Computed values

Crystal & Space group & System & Functional & Remark & Result & measured \\
\hline
β-beryllium oxide & - & N$_{O}$ & r2SCAN with HSE06 band edges & - & luminescence band width at 300 K for capture of an electron by the defect with charge 0 0.93 eV & - \\
strontium sulfide (100) covered by scandium antimonide (100) & - & - & r2SCAN+rVV10 & - & shortest film–substrate distance 2.81 Å; dipole-induced potential shift at the interface 1.99 eV & - \\
ordered Hg$_{0.25}$Cd$_{0.75}$Te & P-4m2, no. 115 & temp. 300 K & r2SCAN+rVV10 & - & lattice thermal conductivity κ$_{L}$ 1.0 W/mK; isotopically pure lattice thermal conductivity 1.0 W/mK; lattice thermal conductivity at a crystallite size of 100 nm 0.79 W/mK; lattice component of thermal diffusivity 0.89 mm²/s; C$_{V}$ per unit volume 1.17 MJ/(m³ K); heat-capacity-weighted anharmonic phonon linewidth as a percentage of frequency 4.4 & - \\
potassium bromate (KBrO$_{3}$) & R3m, no. 160 & - & r²SCAN & - & Br–O nearest-neighbor distance 1.66 Å; K–O nearest-neighbor distance 2.88 Å & - \\
germanium selenide (100) covered by titanium diantimonide (112) & - & - & r2SCAN+rVV10 & - & shortest film–substrate distance 2.63 Å; dipole-induced potential shift at the interface 0.43 eV & - \\
KTl$_{2}$Pb$_{2}$Br$_{7}$ & Imm2, no. 44 & - & r2SCAN+rVV10 & - & average volume per atom 38 Å3/atom & - \\
C$_{14}$H$_{17}$N$_{3}$S & P-1, no. 2 & - & r2SCAN+rVV10 & - & sulfur 3p occupation number per atom 4.4; centroid of the occupied S 3p PDOS (E$_{VBM}$ = 0) -1.57 eV & - \\
LiCdPTe$_{4}$ & I-4, no. 82 & - & PBEsol & - & min. optical phonon freq. at Γ (imag. as negative) 23.86 1/cm & - \\
NiRu$_{4}$P$_{3}$ & P6$_{3}$mc, no. 186 & - & r²SCAN & - & PDOS(E$_{F}$) of nickel 3d orbitals per eV per atom of Ni 0.21; PDOS(E$_{F}$) of ruthenium 4d orbitals per eV per atom of Ru 0.58; PDOS(E$_{F}$) of phosphorus 3p orbitals per eV per atom of P 0.11 & - \\
Y$_{2}$NiAu$_{3}$ & Pmm2, no. 25 & - & r²SCAN & - & CIE 1976 lightness 78; CIE a* 3; b* value 7; colour coordinate C* (CIELAB) 7 & - \\
Ta$_{3}$IrN & Cmcm, no. 63 & - & r²SCAN & - & tantalum 5d occupation number per atom 3.8; occupied Ta 5d band center relative to the Fermi level -3.27 eV; iridium 5d occupation number per atom 7.8; occupied Ir 5d band center relative to the Fermi level -3.89 eV; nitrogen 2p occupation number per atom 4.1; occupied N 2p band center relative to the Fermi level -6.90 eV & - \\
CsUVBr$_{6}$ & P312, no. 149 & - & r2SCAN+U+rVV10 & - & DOS effective mass m$_{d}$* of the conduction band 8.2 mₑ; conduction band effective density of states N$_{c}$ at 300 K 5.9e+20 cm⁻³; energy of the next same-spin conduction band above the lowest conduction band 0.07 eV; energy of the opposite-spin conduction band minimum above the CBM 0.67 eV; hole density-of-states effective mass 33 mₑ; effective valence band density of states (300 K) 4.8e+21 cm⁻³ & - \\
yttrium tantalate (YTaO$_{4}$) & P2$_{1}$/c, no. 14 & - & r²SCAN & - & hull distance 83 meV/atom; cohesive energy 7.39 eV/atom; density ρ 7.06 g/cm3; DFT+SOC formation energy -3.478 eV/atom & YTaO4 (M' monoclinic, P2/c): formation enthalpy = -2067 kJ/mol (powder, 298 K, oxide melt solution calorimetry with literature oxide enthalpies); YTaO4 (phase not stated): density = 7.5 g/cm³ (Nb-activated phosphor) \\
MgSb$_{2}$S$_{4}$ & C2/m, no. 12 & temp. 600 K & r2SCAN+rVV10 & - & size of cubic forces relative to harmonic forces in per cent for classical thermal motion 25; four-phonon scattering as a percentage of all scattering of heat-carrying phonons 11; wave-like tunneling share of κ$_{L}$ in percent 14 & - \\
ordered ZnSe$_{0.25}$S$_{0.75}$ & R3m, no. 160 & - & r²SCAN & - & shear modulus 34 GPa; Young's modulus of elasticity 89 GPa & - \\
Zr$_{2}$N$_{2}$Po & I4/mmm, no. 139 & - & r²SCAN & - & density ρ 7.68 g/cm3; cohesive energy 6.11 eV/atom; Fermi-level density of states 0.15 per eV per atom & - \\
MnAuGa & P-6m2 & - & r²SCAN & - & shear modulus 33.9 GPa; Young's modulus of elasticity 91.7 GPa; Poisson's ratio ν 0.35; density ρ 10.8 g/cm3; bulk modulus 97.7 GPa; elastic anisotropy index Aᵁ 0.71 & - \\
coloradoite (mercury telluride) & - & ε$_{biax}$ = +1.2% in the (001) plane & PBEsol & - & min. optical phonon freq. at Γ (imag. as negative) 106.3 1/cm; mean phonon thermal conductivity κ$_{ph}$ at a temperature of 300 K 2.518 W/mK; phonon thermal conductivity κ$_{ph}$ in the plane normal to c at 300 K 2.535 W/mK; c-axis lattice thermal conductivity at 300 K 2.482 W/mK; mean κ$_{lat}$ of the monoisotopic crystal at T = 300 K 2.529 W/mK & HgTe (F-43m): thermal conductivity = 2 W/(m K) (298 K, undoped); unstrained HgTe (F-43m): thermal conductivity = 2.5 W/(m K) (300 K), thermal conductivity = 0.02 W/(cm K) \\
KLiBeCl4 & P21/m & - & HSE06 & - & theoretical direct band gap 6.64 eV; theoretical band gap with SOC 6.64 eV & - \\
Mn$_{2}$PS$_{6}$ & P-31m, no. 162 & - & r2SCAN+rVV10 & - & in-plane electron effective mass m*$_{ab}$ 0.88 mₑ; electron effective mass along c 2.7 mₑ & - \\
rubidium niobate (RbNbO$_{3}$) & P4mm, no. 99 & - & HSE06 & - & theoretical direct band gap 4.07 eV; theoretical band gap with SOC 3.06 eV & - \\
ordered CdTe$_{0.8}$S$_{0.2}$ & R3m, no. 160 & - & r2SCAN+rVV10 & - & hull distance 31 meV/atom; cohesive energy 2.51 eV/atom; density ρ 5.63 g/cm3; DFT+SOC formation energy -0.533 eV/atom & - \\
La$_{2}$PdPtSn$_{4}$ & Pm, no. 6 & - & r²SCAN & metallic, and in good metals electrons carry most of the heat & K/μ 2.58; longitudinal speed of sound 3.83 km/s; transverse elastic wave velocity v$_{t}$ 1.94 km/s; mean sound speed 2.17 km/s; Debye temperature (Θ$_{D}$) 220 K; minimum phonon thermal conductivity 0.50 W/mK & - \\
Zn3SSe2 & Imm2 & - & r²SCAN & - & density ρ 4.941 g/cm3; mean NN distance 2.375 Å; a 3.941 Å; unit-cell edge length b 11.82 Å; unit-cell edge length c 5.569 Å; average distance from the Zn site to its 4 nearest neighbors 2.414 Å & - \\
Na$_{3}$MnAs$_{2}$ & Ibam, no. 72 & - & r²SCAN & - & manganese 3d occupation number per atom 5.5; occupied Mn 3d band center relative to the Fermi level -3.26 eV; arsenic 4s occupation number per atom 1.8; occupied As 4s band center relative to the Fermi level -10.32 eV; arsenic 4p occupation number per atom 4.5; occupied As 4p band center relative to the Fermi level -2.07 eV & - \\
IrPdAl4 & C2/m & - & r²SCAN & - & V$_{zz}$ at the Pd nucleus 5.03 ×10²¹ V/m²; Pd quadrupolar coupling constant C$_{Q}$ (absolute value) 80.3 MHz; highest Pd NQR frequency 23.4 MHz & - \\
Sr$_{2}$CuUO$_{6}$ & C2/m, no. 12 & - & r²SCAN & - & Cu–O nearest-neighbor distance 1.97 Å; U–O nearest-neighbor distance 2.00 Å; Sr–O nearest-neighbor distance 2.47 Å & - \\
La2PtCu4Ge3 & P-4m2 & - & r²SCAN & - & Fermi-level density of states 0.40 per eV per atom & - \\
chalcopyrite magnesium germanium arsenide & - & - & Kwant, on bands from HSE06 with spin-orbit coupling & - & forward peak current density of the tunnel junction 2.7 log₁₀ of A/cm²; tunnelling resistance at zero bias -4.1 log₁₀ of Ω cm²; tunneling current density at 0.3 V reverse bias 4.16 log₁₀ of A/cm² & - \\
BaSr$_{7}$MnFe$_{7}$O$_{24}$ & R3m, no. 160 & - & HSE06 & - & theoretical band gap in one spin channel 1.76 eV & - \\
lanthanum tantalate (LaTaO$_{4}$) & P2$_{1}$/c, no. 14 & - & r²SCAN & - & K/μ 2.15; longitudinal speed of sound 5.40 km/s; transverse elastic wave velocity v$_{t}$ 2.90 km/s; mean sound speed 3.23 km/s; Debye temperature (Θ$_{D}$) 399 K; minimum phonon thermal conductivity 1.1 W/mK & - \\
ScAg$_{8}$Al$_{4}$ & I4/mmm, no. 139 & - & r²SCAN & - & shear modulus 38.1 GPa; Young's modulus of elasticity 102 GPa; Poisson's ratio ν 0.33; density ρ 7.54 g/cm3; bulk modulus 102 GPa; elastic anisotropy index Aᵁ 0.72 & - \\